Simulation summary

Formula & Symmetry & Case & Theory & Remark & Result & experiment \\
\hline
Ga2SSe2 & I41md & neutral Se vacancy, 30-atom cell & DFT-HSE06 & - & computed widest gap near the Fermi level 2.106 eV; computed gap between filled and empty levels 2.106 eV & - \\
Mg2Zn4S5Te & P3 & - & DFT-HSE06 & - & computed widest gap near the Fermi level 3.372 eV; computed gap between filled and empty levels 3.372 eV & - \\
Ga$_{5}$AlN$_{5}$P & Cm & - & DFT-HSE06 & - & computed widest gap near the Fermi level 0.801 eV; computed gap between filled and empty levels 0.801 eV & - \\
LiNbO3-type LiTaO$_{3}$ & - & substitutional Sb on the Li site, 1 out of 14 & DFT-HSE06 & - & computed widest gap near the Fermi level 3.311 eV; computed gap between filled and empty levels 0.000 eV & undoped LiTaO3 (R3c): band gap 4.7 eV \\
RbCN$_{5}$O$_{2}$ & P1 & substitutional Si on the N site (site 4 of 5), 1 out of 20 & DFT (LDA) & doubtful & computed widest gap near the Fermi level 1.977 eV & - \\
Cd$_{3}$ZnSe$_{2}$Te$_{2}$ & Pm & substitutional Cl on the Se site (next to 3 Cd and 1 Zn), 1 out of 8 & DFT-HSE06 & - & computed widest gap near the Fermi level 1.177 eV; computed gap between filled and empty levels 0.000 eV & - \\
Sc$_{2}$In$_{3}$Ga$_{3}$N$_{8}$ & P3m1 & substitutional B on the Ga site (site 1 of 3), 1 out of 12 & DFT-HSE06 & doubtful: the cell isn't fully relaxed & computed widest gap near the Fermi level 1.453 eV; computed gap between filled and empty levels 1.453 eV & - \\
eulytite (Bi$_{4}$Si$_{3}$O$_{12}$) & - & substitutional H on the O site, 1 out of 24 & RS-DDH & - & computed widest gap near the Fermi level 2.896 eV; computed gap between filled and empty levels 2.471 eV; net spin moment of the cell 1 μB; largest spin moment on one atom 0.183 μB & undoped Bi4Si3O12 (I-43d): optical gap 4.35 eV (single crystal, transmission cut-off wavelength) \\
Mg$_{4}$CdZn$_{3}$O$_{8}$ & Pm & neutral Zn-site vacancy (site 3 of 3), cell size N$_{atoms}$ = 32 & AK13 & - & computed widest gap near the Fermi level 2.617 eV; computed gap between filled and empty levels 0.131 eV & - \\
BaSc$_{2}$ZrO$_{6}$ & Pmn2$_{1}$ & substitutional Pb on the Ba site, 1 out of 4 & SCAN+rVV10 & - & computed widest gap near the Fermi level 4.010 eV; computed gap between filled and empty levels 4.010 eV & - \\
ScO2 & C2/m & P substituting for O (next to 4 Sc), 1 in 16 & GW (G0W0@r²SCAN) & - & computed widest gap near the Fermi level 2.213 eV; computed gap between filled and empty levels 2.213 eV & - \\
In4Ga2As5Sb & P2 & Al substituting for In, 1 in 8 & TPSSh & - & computed widest gap near the Fermi level 0.495 eV; computed gap between filled and empty levels 0.495 eV & - \\
PbZnSeTe & - & substitutional Tl on the Pb site in a sheet, 1 out of 9 & DFT-HSE06 & - & computed widest gap near the Fermi level 1.235 eV; largest spin moment on one atom 0.130 μB & - \\
Cd3Zn5S4Se4 & P3m1 & neutral Zn interstitial, 48-atom cell & DFT-r2SCAN & - & computed widest gap near the Fermi level 0.704 eV; computed gap between filled and empty levels 0.570 eV & - \\
K$_{4}$AuCuAs$_{2}$ & C2/m & substitutional Cs on the K site, 1 out of 16 & DFT-HSE06 & - & computed widest gap near the Fermi level 1.689 eV; computed gap between filled and empty levels 1.689 eV & - \\
Cu$_{2}$ZnSiSTe$_{3}$ & Cm & substitutional Hg on the Zn site, 1 out of 4 & GW (G0W0@r²SCAN) & - & computed widest gap near the Fermi level 0.661 eV; computed gap between filled and empty levels 0.661 eV & - \\
YScCS & R3m & substitutional Zr on the Y site, 1 out of 13 & DFT-HSE06 & - & computed widest gap near the Fermi level 0.368 eV; computed gap between filled and empty levels 0.000 eV & - \\
Ca$_{2}$Nb$_{2}$O$_{7}$ & Fd$\bar{3}$m & - & PBE0 & - & computed widest gap near the Fermi level 3.672 eV; computed gap between filled and empty levels 3.672 eV & Ca2Nb2O7 (phase not stated): band gap 4.3 eV (powder) \\
CsAgTeS$_{3}$ & P2$_{1}$/c & substitutional Mg on the Ag site, 1 out of 4 & DFT-r2SCAN & doubtful & computed widest gap near the Fermi level 1.308 eV & undoped CsAgTeS3 (β-KAgTeS3 type): band gap 2.4 eV \\
wurtzite-derived BeSiN$_{2}$ & - & - & optB86b-vdW & - & computed widest gap near the Fermi level 5.191 eV; computed gap between filled and empty levels 5.191 eV & - \\
ordered Sc$_{0.75}$In$_{0.25}$N & I4/mmm & - & DFT-HSE06 & - & computed widest gap near the Fermi level 1.619 eV; computed gap between filled and empty levels 1.619 eV & - \\
Fr$_{2}$ZnTe$_{2}$ & C2/c & - & HISS & - & computed widest gap near the Fermi level 2.768 eV; computed gap between filled and empty levels 2.768 eV & - \\
Y$_{4}$S$_{3}$O$_{4}$ & Amm2 & substitutional F on the O site (site 2 of 3), 1 out of 12 & DFT-HSE06 & doubtful: a hybrid seldom loses a moment, so this one has probably kept a false state from its start & computed widest gap near the Fermi level 1.784 eV; computed gap between filled and empty levels 0.000 eV; net spin moment of the cell 0.000 μB; largest spin moment on one atom 0.000 μB & - \\
Al$_{2}$Se$_{5}$ & C2/m & neutral Se-site vacancy (3-fold site), cell size N$_{atoms}$ = 42 & optB88-vdW & doubtful: the cell's symmetry or starting geometry may have kept it from a lower structure & computed widest gap near the Fermi level 1.299 eV; computed gap between filled and empty levels 1.299 eV & - \\